Simulation summary

With r2SCAN meta-GGA, we obtain for the (012) surface of magnesium metaniobate (P2₁/c) a surface formation energy of 0.91 J m-2.

Calculations on MgSc₂Br₆ (C2/m) with HSE06 hybrid DFT yield a calculated direct band gap of 0.81 eV.

With HSE06+D3(BJ), we obtain for Zn_In in InGaSeTe (P6₃mc) (1 in 8) (remark: doubtful) a calculated maximum gap around the Fermi energy of 0.766 eV, a total magnetic moment per cell of 0.500 Bohr magnetons and a maximum atom-resolved spin moment of 0.060 Bohr magnetons.

Calculations on IrTaO₅ (P1̄) with r2SCAN+rVV10 yield a ΔEf of -1.87 eV per atom.

With the study of adsorption in HSE06 (starting from r2SCAN's structures), we obtain for the (0001) surface of Sm₂Te (R3̄m) a ΔE_O* (HSE06) of -3.63 eV, a ΔE_S* (HSE06) of -4.33 eV and an E_ads(O) − E_ads(S) (HSE06) of 0.705 eV.

Calculations on Rb₂NaCaF₆ (Fm3̄m) with HSE06 hybrid DFT yield a lowest zone-centre optic mode frequency (negative when imaginary) of -37.75 cm^-1.

Calculations on Ca₃Ag₅Al₆ (Pmmn) with r2SCAN meta-GGA yield a ⟨V_Bader⟩(Ca) of 14.0 Å³, a ⟨V_Bader⟩(Ag) of 28.6 Å³ and a ⟨V_Bader⟩(Al) of 15.9 Å³.

Calculations on Ra₂RuF₈ (C2/m) with r2SCAN meta-GGA yield a mean-field ordering temperature of 1.9 K, a Curie–Weiss temperature of -2.3 K, a bandwidth of spin-wave excitations of 0.54 meV and a max. magnon speed of 0.39 km/s.

With AMSET without the carriers' screening of phonons (r2SCAN's bands fitted to HSE06's, with spin-orbit coupling), we obtain for SrZnPF (P4/nmm) an AMSET hole drift mobility at T = 600 K of 9 cm²/(V s), a maximum p-type power factor at 600 K from AMSET of 17.1 μW/(cm K²), an AMSET-predicted Seebeck coefficient α at nh = 10¹⁹ cm⁻³ and T = 600 K of 486 μV/K, a maximum p-type thermoelectric figure of merit at 600 K (assumed κL) of 0.65, a μh (AMSET, 600 K, second-best axis) of 13 cm²/(V s) and a hole POP scattering rate at 600 K (undoped crystal) of 312.4 per ps.

Calculations on Sr₄TiNb₃O₁₂ (Im3̄m) with r2SCAN meta-GGA yield a bulk modulus B of 188 GPa.

With BLYP, we obtain for aluminum(III) oxide (P6₃/mmc) a lowest zone-centre optic mode frequency (negative when imaginary) of 145.6 cm^-1.

Calculations on free holes in C₈H₁₀K₂N₂Zn (C2/c) with r2SCAN with spin–orbit coupling yield a S at carrier concentration 1e+18 cm⁻³ and T = 900 K of 736 μV/K, a S at carrier concentration 1e+19 cm⁻³ and T = 900 K of 538 μV/K, a S at carrier concentration 1e+20 cm⁻³ and T = 900 K of 339 μV/K and a S at carrier concentration 1e+21 cm⁻³ and T = 900 K of 138 μV/K.

As measured, Cu2NiGeS4 (I-4) has a band gap of 1.8 eV (film). Calculations on Cu₂NiGeS₄ (Fmm2) with optPBE-vdW yield a calculated energy band gap of 0.00 eV.

Calculations on negative charge carriers (e⁻) in Bi₂(SeO₃)₂(SeO₄) (C2/c) with r2SCAN with spin–orbit coupling yield a S at carrier concentration 1e+18 cm⁻³ and T = 900 K of -784 μV/K, a S at carrier concentration 1e+19 cm⁻³ and T = 900 K of -586 μV/K, a S at carrier concentration 1e+20 cm⁻³ and T = 900 K of -388 μV/K and a S at carrier concentration 1e+21 cm⁻³ and T = 900 K of -197 μV/K.

With HSE06 hybrid DFT, we obtain for ZnReO₃ (R3̄) a calculated energy band gap of 1.25 eV.

With r2SCAN meta-GGA, we obtain for RbKRuF₆ (P312) an unsigned quadrupole coupling constant (QCC) of K of 3.64 MHz, a max. NQR freq. (K) of 1.82 MHz, a main component Vzz of the EFG tensor at Ru of 25.4 ×10²¹ V/m², a η of the EFG at Ru of 0.07, an unsigned quadrupole coupling constant (QCC) of Ru of 282 MHz and a max. NQR freq. (Ru) of 84.6 MHz.

Calculations on the (010) surface of Y₆Au₅Sn (Cmmm) (15.2 Å film) with r2SCAN meta-GGA yield a calculated energy band gap of 0.00 eV.

With r2SCAN meta-GGA, we obtain for Sr₃Mo₂N₆ (Imm2) a largest linear electro-optic coefficient of 8.09 pm/V, a largest EO figure of merit n³r of 149 pm/V and a maximum electro-optic figure of merit n³r/ε (ε along the field) of 7.51 pm/V.

With r2SCAN meta-GGA, we obtain for Y2Ru3Si5 (Ibam) a ΔEf of -0.89 eV per atom.

With r2SCAN meta-GGA, we obtain for BaMgGa₃ (Cmcm) a Ba-5d N(EF) per eV per Ba atom of 0.49, a Ga-4s N(EF) per eV per Ga atom of 0.021 and a Ga-4p N(EF) per eV per Ga atom of 0.51.

With r2SCAN with HSE06 band edges, we obtain for V_O in Li₂B₆O₉F₂ (Cc) (site 4a at 0.25 0.31 0.57, in the growth that favours it most) (remark: further charges may be stable) an E_form at the VBM (q = +2) of -5.58 eV, an E_form at the VBM (q = +1) of -1.21 eV and an E_form at the VBM (q = 0) of 1.71 eV.

Calculations on AgInP2Se6 (P-31c) with r2SCAN meta-GGA yield a fixed-lattice dE_CBM/dT at room temperature of -0.22 meV/K, a conduction band edge shift due to zero-point motion in a fixed cell of -35 meV and a CBM renormalization at room temperature without thermal expansion of -84 meV.

With r2SCAN meta-GGA, we obtain for Sc4SiTeSe2 (P2/m) a real relative permittivity (n² − k²) at 633 nm of 4.2 and an ε2 at 633 nm of 11.

Calculations on Ta₂V₃Mo₆ (C2/m) with r2SCAN meta-GGA yield a main component Vzz of the EFG tensor at Ta of -1.91 ×10²¹ V/m², a η of the EFG at Ta of 0.02, an unsigned quadrupole coupling constant (QCC) of Ta of 147 MHz and a max. NQR freq. (Ta) of 31.4 MHz.

Calculations on LaCu7O12 (Im-3) with r2SCAN meta-GGA yield a maximum spin moment within an atomic sphere of 0.75 Bohr magnetons and an E(best non-AM order) − E(best AM order) of -62 meV per magnetic atom.

Calculations on La₄AsSe₃ (I4/mmm) with r2SCAN+rVV10 yield a main component Vzz of the EFG tensor at As of -1.64 ×10²¹ V/m², a η of the EFG at As of 0.00, an unsigned quadrupole coupling constant (QCC) of As of 12.3 MHz and a max. NQR freq. (As) of 6.16 MHz.

With r2SCAN meta-GGA, we obtain for LaAgAu₂ (Pmmn) a ρλ figure of merit along the worst transport axis of 29.0 ×10⁻¹⁶ Ω m².

Calculations on BaY₂S₃ (P3̄m1) with r2SCAN meta-GGA yield a bulk modulus B of 77 GPa.

With LMBJ, we obtain for AlIn₃S₂Se₄ (Cm) an electron effective mass m* of 0.36 mₑ.

Calculations on ruthenium aluminide (110) (Pm3̄m) deposited on silicon nitride (101̄0) (P31c) with r2SCAN+rVV10 yield a shortest nearest-neighbour distance across the interface of 1.92 angstrom and a dipole potential step across the interface of -1.44 eV.

Calculations on sulfur(VI) fluoride (Im3̄m) (at 8 GPa) with HSE06+BSE yield a binding energy of the lowest zero-momentum exciton of 4.004 eV, a first bright exciton energy EX of 7.450 eV and an index of refraction n at a wavelength of 589 nm accounting for electron-hole attraction of 1.456.

Calculations on InAl2N3 (P3m1) with DFT (PBEsol) yield a lowest zone-centre optic mode frequency (negative when imaginary) of 106.0 cm^-1, an orientation-averaged phonon thermal conductivity at room temperature of 79.37 W/(m K), an in-plane (⊥ c) lattice thermal conductivity at room temperature of 98.03 W/(m K), a phonon thermal conductivity along the c-axis at room temperature of 42.05 W/(m K) and an orientation-averaged phonon thermal conductivity at room temperature for isotopically pure material of 79.84 W/(m K).